Calculated properties

According to PBEsol+DMFT, Hf5TiCuTe2 (space group Amm2) has a Sommerfeld constant of 10.557 mJ/(mol K²). According to PBEsol+DMFT, NiSn (space group P63/mmc) has a Sommerfeld constant of 2.944 mJ/(mol K²). At the r2SCAN level, Pd6GaSe2 (space group I4mm) shows a ΔE_hull of 35 meV per atom, a cohesive energy (E_coh) of 3.98 eV atom⁻¹, a density of states at the Fermi level of 0.44 per eV per atom, a band value of the electronic specific heat coefficient of 9.27 mJ/(mol K²) and a volumetric mass density of 9.38 g/cm3. At the r2SCAN level, rock salt TiC shows a constant-volume heat capacity at 50 K of 1.0 J/(mol K), a constant-volume heat capacity at 100 K of 7.6 J/(mol K), a constant-volume heat capacity at 200 K of 23.6 J/(mol K), a constant-volume heat capacity at 298 K of 33.8 J/(mol K), a constant-volume heat capacity at 600 K of 44.8 J/(mol K) and a constant-volume heat capacity at 1000 K of 48.0 J/(mol K). Measurements on it find a heat capacity of 33.4 J/(mol K) (294.9 K, corrected for impurities). According to r²SCAN+U, Cs4Co3F10 (space group P-1) has a phonon entropy at 50 K of 85 J/(mol K), a phonon entropy at 100 K of 216 J/(mol K), a phonon entropy at 200 K of 423 J/(mol K), a phonon entropy at 298 K of 571 J/(mol K), a phonon entropy at 600 K of 853 J/(mol K) and a phonon entropy at 1000 K of 1066 J/(mol K). At the r2SCAN level, Y6RhPt5 (space group Immm) shows a ΔE_hull of 62 meV per atom, a cohesive energy (E_coh) of 6.09 eV atom⁻¹, a density of states at the Fermi level of 0.45 per eV per atom, a band value of the electronic specific heat coefficient of 12.6 mJ/(mol K²), a volumetric mass density of 10.64 g/cm3 and a formation energy with SOC of -1.180 eV atom⁻¹. At the r2SCAN level, Ce2CrRhP2O2 (space group P-4m2) shows a ΔE_hull of 0.0 meV per atom, a cohesive energy (E_coh) of 5.85 eV atom⁻¹, a density of states at the Fermi level of 0.68 per eV per atom, a band value of the electronic specific heat coefficient of 12.80 mJ/(mol K²) and a volumetric mass density of 6.74 g/cm3. According to r2SCAN, CaCu2In3 (space group Cmcm) has a ΔE_hull of 105 meV per atom, a cohesive energy (E_coh) of 3.06 eV atom⁻¹, a density of states at the Fermi level of 0.21 per eV per atom, a band value of the electronic specific heat coefficient of 2.94 mJ/(mol K²) and a volumetric mass density of 6.64 g/cm3. At the r²SCAN, harmonic level, Ca5(PO4)3F (space group P63/m) shows a band-edge frequency ratio f_upper/f_lower of the first phononic bandgap calculated with r2SCAN (1 if no gap exists) of 1.1, a ZPVE (r²SCAN) of 81.5 meV per atom and a r2SCAN vibrational entropy at 298 K of 386 J/(mol K). In experiments on it, the standard entropy is 387.9 J/(mol K) (298.15 K, evaluated compilation). At the r2SCAN level, CoAuSb2 (space group P-3m1) shows a ΔE_hull of 89 meV per atom, a cohesive energy (E_coh) of 3.32 eV atom⁻¹, a density of states at the Fermi level of 0.51 per eV per atom, a band value of the electronic specific heat coefficient of 4.84 mJ/(mol K²), a volumetric mass density of 10.41 g/cm3 and a formation energy with SOC of -0.006 eV atom⁻¹. At the r²SCAN+rVV10 level, Rb2(O2)2Cl (space group P4_2/mnm) shows a ΔE_hull of 53 meV per atom, a cohesive energy (E_coh) of 3.10 eV atom⁻¹, a density of states at the Fermi level of 0.22 per eV per atom, a band value of the electronic specific heat coefficient of 3.57 mJ/(mol K²) and a volumetric mass density of 2.83 g/cm3. According to r2SCAN, Pd9In2Sb (space group P4/mmm) has a ΔE_hull of 15 meV per atom, a cohesive energy (E_coh) of 4.15 eV atom⁻¹, a density of states at the Fermi level of 0.53 per eV per atom, a band value of the electronic specific heat coefficient of 15.0 mJ/(mol K²), a volumetric mass density of 11.29 g/cm3 and a formation energy with SOC of -0.458 eV atom⁻¹. At the r2SCAN level, Sc6In3Al (space group P21/m) shows a ΔE_hull of 56 meV per atom, a cohesive energy (E_coh) of 3.93 eV atom⁻¹, a density of states at the Fermi level of 0.57 per eV per atom, a band value of the electronic specific heat coefficient of 13.4 mJ/(mol K²) and a volumetric mass density of 4.80 g/cm3. According to r2SCAN, NiPd3Cu6 (space group P2_1/m) has a ΔE_hull of 39 meV per atom, a cohesive energy (E_coh) of 4.09 eV atom⁻¹, a density of states at the Fermi level of 0.30 per eV per atom, a band value of the electronic specific heat coefficient of 7.1 mJ/(mol K²) and a volumetric mass density of 10.14 g/cm3. According to r²SCAN+rVV10, CrN2Se2 (space group C2/m) has a ΔE_hull of 59 meV per atom, a cohesive energy (E_coh) of 4.13 eV atom⁻¹, a density of states at the Fermi level of 0.08 per eV per atom, a band value of the electronic specific heat coefficient of 0.95 mJ/(mol K²) and a volumetric mass density of 3.92 g/cm3. At the harmonic phonons (r²SCAN+U, with PBEsol+U's Born charges) level, In3CrF6 (space group Pmn2_1) shows a ratio of upper to lower edge of the lowest phonon band gap (r2SCAN+U, 1 if no gap) of 1.07, a r2SCAN+U ZPE of 39.0 meV per atom, a S_vib (298 K, r2SCAN+U) of 351 J/(mol K) and a CV at 298 K (harmonic, r²SCAN+U) of 222 J/(mol K).